PdPt<sub>5</sub>Ga<sub>2</sub> in Pbam by r²SCAN -> ε<sub>2</sub>^inter(0.5 eV) 23, ε<sub>2</sub>^inter(0.75 eV) 26, ε<sub>2</sub>^inter(1 eV) 28, ε<sub>2</sub>^inter(1.25 eV) 25, ε<sub>2</sub>^inter(1.5 eV) 28, ε<sub>2</sub>^inter(2 eV) 41
Y<sub>2</sub>CuGa<sub>3</sub> in Fmmm by r²SCAN -> principal EFG component V<sub>zz</sub> at the Cu site 5.39 ×10²¹ V/m², EFG asymmetry (Cu) 0.04, Cu quadrupolar coupling magnitude 28.7 MHz, maximum copper nuclear quadrupole resonance (NQR) frequency 14.3 MHz
10H-ZnS, H<sub>i</sub> center, at the defect's most favorable μ limit by r2SCAN with HSE06 band edges -> formation energy in the +1 charge state with the Fermi level at the valence band maximum 0.40 eV, formation energy in the 0 charge state with the Fermi level at the valence band maximum 2.96 eV, formation energy in the -1 charge state with the Fermi level at the valence band maximum 4.68 eV
RuNO<sub>2</sub>F<sub>6</sub> in Cmmm, at 6 GPa by HSE06+D3(BJ) -> maximum site-projected spin moment 1.859 μ_B
Li<sub>3</sub>Y<sub>3</sub>HfS<sub>8</sub> in R-3m by r²SCAN -> formation energy relative to the convex hull 0.0 meV per atom, cohesive energy of the solid 5.20 eV/atom, ρ<sub>calc</sub> 3.75 g cm⁻³, spin-orbit-corrected formation energy per atom -2.064 eV/atom
AgBBr4 in I-4 by r²SCAN -> formation enthalpy -0.52 eV/atom
Na2TcI8 in C2/m by r2SCAN+rVV10 -> distance between the nearest technetium and iodine atoms 2.74 Å, NN I–I separation 2.80 Å, distance between the nearest sodium and iodine atoms 3.13 Å
ScHf<sub>3</sub>Ge<sub>4</sub> in Pm by r²SCAN -> formation enthalpy -0.73 eV/atom
NaSnS2 in R-3m by r²SCAN -> absorption cross section per unit volume of a small sphere in water from 400 to 700 nm 3.4 μm²/μm³, absorption cross section per unit volume of a small sphere in water from 700 to 1350 nm 10 μm²/μm³
As<sub>2</sub>O<sub>3</sub> in P31c by GGA-PBEsol (remark: without LO-TO splitting) -> top zone-centre optical mode 742 cm^-1; vs experiment: As2O3 (P21/c): highest zone-centre phonon = 814 cm⁻¹ (Raman)
CrB6H16 in P-1 by r2SCAN+rVV10 -> avg. on-site spring constant k of Cr 177 N/m, avg. on-site spring constant k of B 452 N/m, avg. on-site spring constant k of H 144 N/m
Rb<sub>2</sub>Hg<sub>2</sub>PdBr<sub>8</sub> in C2/m by r2SCAN+rVV10 -> percent change in lattice parameter a per 1% change in volume 0.22, percent change in lattice parameter b per 1% change in volume 0.37, percentage change in lattice constant c for a volume change of 1% 0.44